First-principles data

compound, symmetry, expt., method, modulus of rigidity (G) [GPa], elastic modulus [GPa], Poisson ratio (ν), density [g/cm³], bulk modulus −V(∂P/∂V) [GPa], A^U
rock-salt CsH, -, "density = 3.41 g/cm³ (cubic), bulk modulus = 8 GPa (powder, high-pressure X-ray diffraction)", r2SCAN+rVV10, 6.8, 16.9, 0.23, 3.58, 10.5, 1.8
Pd2MoO6, "P4_2/mnm, No. 136", -, r2SCAN meta-GGA, 71.2, 191, 0.34, 6.70, 193, 2.7
La8As4PSe3, R-3m, -, r2SCAN+rVV10, 43.5, 109, 0.26, 6.08, 74.6, 1.2
Zr3Pd2CuZn3, "P-62m, No. 189", -, r2SCAN meta-GGA, 46.6, 125, 0.35, 8.16, 136, 1.0